Simulation summary

PET-MAD-S 1.6 (machine-learned potential) predicts that CaScZn4 in Pmmm has a compression modulus of 60 GPa.

HSE predicts that ZnIn2Se3S in P1 has a high-frequency dielectric constant ε_∞ of 6.24, a refractive index n of 2.50, a n_max − n_min of 0.032, a normal-incidence reflectance below the band gap of 0.183 and a clamped-ion polarisability of 27.6 Å³ per formula unit.

HSE06+D3(BJ) gives Ti3S4Se2 in P3m1 (on the lattice of Hf3S4Se2) a calculated VBM–CBM gap of 0.7 eV.

r²SCAN predicts that La2CoB10 in Pbam has a C_abs/V of a small sphere in water (400–700 nm) of 12 μm²/μm³ and a C_abs/V of a small sphere in water (700–1350 nm) of 6.7 μm²/μm³.

r2SCAN+rVV10 gives C2H4O2N2 in P2_1/c a mean atomic volume of 9 Å³ per atom. When C2H4O2N2 (P21/c) is measured, the volume is 9.30 Å³/atom (diffraction).

r²SCAN predicts that corundum-type Mg4Ta2O9 in P-3c1 has an rms vibrational amplitude of magnesium in the c direction at 298 K of 0.076 Å, a square root of the mean-square displacement (MSD) of Mg along an axis normal to c at 298 K of 0.070 Å, an rms vibrational amplitude of tantalum in the c direction at 298 K of 0.051 Å, a square root of the mean-square displacement (MSD) of Ta along an axis normal to c at 298 K of 0.058 Å, an rms vibrational amplitude of oxygen in the c direction at 298 K of 0.074 Å and a square root of the mean-square displacement (MSD) of O along an axis normal to c at 298 K of 0.070 Å.

r²SCAN predicts that NaSc2S3 in P-3m1 (spin-orbit: if heavy) has a line resistivity at 8 nm linewidth and 300 K (square cross-section, r2SCAN with any spin-orbit coupling correction) of 54.8 μΩ cm.

HSE predicts that NaLi3Be2Te3S in Cm has a formation energy from the elements of -0.9 eV per atom.

r²SCAN predicts that La2Ni7Al12 in P-6 has a reflectivity at 450 nm of 55 %, a reflectivity at 550 nm of 50 %, a reflectivity at 633 nm of 51 % and a reflectivity at 650 nm of 51 %.

HSE gives Co3RhSn3Ge3Te6 in R-3 a calculated smallest direct band-gap energy E_g,dir of 0.98 eV.

r2SCAN+rVV10 gives C2H5O3Re in P2_1/c a rhenium electric field gradient (V_zz) of 16.8 ×10²¹ V/m², an asymmetry parameter of the electric field gradient at Re of 0.29, an absolute value of eQV_zz/h at the rhenium nucleus of 789 MHz and a highest-frequency Re NQR line of 233 MHz.

r2SCAN+rVV10 predicts that the (103) surface of Zn4SbAsI2 in I-42m has a surface energy per unit area of 0.4 J m⁻².

r2SCAN+rVV10 predicts that Pt2Te3(0001) (R-3m)/barium chloride (001) (Pnma) (remark: this method failed a lab check: work of separation) has a work of separation W_sep of 0.26 J m⁻².

BEEF-vdW predicts that 1T-SiTe2 in P-3m1 (+1% uniaxial strain along [11-20]) has a wavenumber of the lowest-lying optical phonon at the Brillouin zone centre (negative if imaginary) of 76.65 1/cm.

HSE06 + spin-orbit coupling predicts that p-type transport in Ag2HgSnTe2S2 in Fmm2 has a Seebeck coefficient (1e+18 cm⁻³ doping, 900 K) of -66 μV K⁻¹, a Seebeck coefficient (1e+19 cm⁻³ doping, 900 K) of 152 μV K⁻¹, a Seebeck coefficient (1e+20 cm⁻³ doping, 900 K) of 296 μV K⁻¹ and a Seebeck coefficient (1e+21 cm⁻³ doping, 900 K) of 117 μV K⁻¹.

r2SCAN+rVV10 gives glassy Ta2O5–Nb2O5–TiO2 (48.3 mol% Ta2O5, 21.2 mol% Nb2O5, 30.5 mol% TiO2) (remark: a learned potential made the glass) a volumetric mass density of 5.993 g/cc, an E-modulus of 84.403 GPa, a mean number of nearest neighbours around a cation of 5.526, an average bond length of 1.940 Å and a formation energy of -3.011 eV per atom.